We ran r2SCAN+rVV10 on KCd4AsP2 (space group #166) and found that its energy separation ΔE to the next valence band is 0.00 eV.
We ran rVV10 on Sc2Co (space group #140) and found that its heat of formation is -0.3 eV/atom. Experiment gives it a formation enthalpy of -80.2 kJ/mol (by direct synthesis calorimetry).
When CaGdCuTeSe2 (space group #63) is calculated with r2SCAN+rVV10, the electron effective mass along [100] is 0.31 m0, the electron m* (∥ b) is 1.7 m0 and the electron effective mass m_e* along the c direction is 3.5 m0.
When LiC5H3O4N2·H2O (space group #1) is calculated with r2SCAN+rVV10, the Li phonon band center is 442 cm^-1, the C phonon band center is 941 cm^-1, the O phonon band center is 477 cm^-1, the N phonon band center is 777 cm^-1 and the H phonon band center is 1701 cm^-1.
When Sr2PtSn6 (space group Amm2) is calculated with r²SCAN, the calculated band gap is 0.0 eV.
We ran HSE06+D3 on C10H8I2N2Pt (space group #15) (at 1.5 GPa) (remark: doubtful) and found that its electron effective mass m* is 2.27 m0.
We ran r²SCAN on RhZn5(0 1 1) surface (space group #71) (terminated by half a layer of Zn over Zn and Zn) and found that its surface energy per unit area is 1.1 J/m2.
We ran r²SCAN on La6Au3N2 (space group I4/mmm) and found that its perceptual lightness L* is 74, its a* value is 1, its color parameter b* is 17 and its CIELAB chroma is 17.
When tetragonal SmVO4 (space group #141) (at 600 K) is calculated with r²SCAN, the cubic-to-harmonic force ratio in percent at classical thermal displacements is 19, the four-phonon scattering as a percentage of all scattering of heat-carrying phonons is 13 and the percentage of κ_lat carried by phonon coherences is 10.
When LaAcN2 (space group #166) is calculated with HSE06, the calculated band gap is 0.7 eV.
We ran rVV10 on CrBrI2 (space group #63) (remark: not the ground state) and found that its heat of formation is -0.8 eV/atom.
When amorphous Si60Al34Na6 oxide is calculated with r2SCAN+rVV10 (remark: a learned potential made the glass), the mass density ρ_m is 2.403 g/cc, the Young modulus is 76.133 GPa, the average cation coordination number is 4.195, the bond length (mean) is 1.750 Å and the formation energy E_f is -3.002 eV/atom.
We ran r2SCAN+rVV10 on Ba2InSbO (space group #11) and found that its elastic stiffness C44 is 31.8 GPa, its elastic stiffness C55 is 10.3 GPa, its elastic stiffness C66 is 22.6 GPa, its elastic stiffness C15 is 3.2 GPa, its elastic stiffness C25 is -1.1 GPa and its elastic stiffness C35 is 4.0 GPa.
We ran r2SCAN+rVV10 and r2SCAN on TeF4 (space group #19) (remark: signs depend on the cell's orientation) and found that its piezoelectric coefficient e14 is 0.02 C/m², its piezoelectric coefficient e25 is 0.35 C/m² and its piezoelectric coefficient e36 is 0.14 C/m².
When Cu2SnSeS2 (space group #9) is calculated with r2SCAN+rVV10, the shear elastic modulus is 27 GPa and the Young modulus is 73 GPa.
When La3ReO8 (space group #63) is calculated with r²SCAN, the La 5d orbital occupancy per atom is 1.1, the VBM-referenced center of mass of the occupied La 5d partial DOS is -2.12 eV, the La 4f orbital occupancy per atom is 0.2, the VBM-referenced center of mass of the occupied La 4f partial DOS is -1.20 eV, the Re 5d orbital occupancy per atom is 3.8 and the VBM-referenced center of mass of the occupied Re 5d partial DOS is -5.02 eV.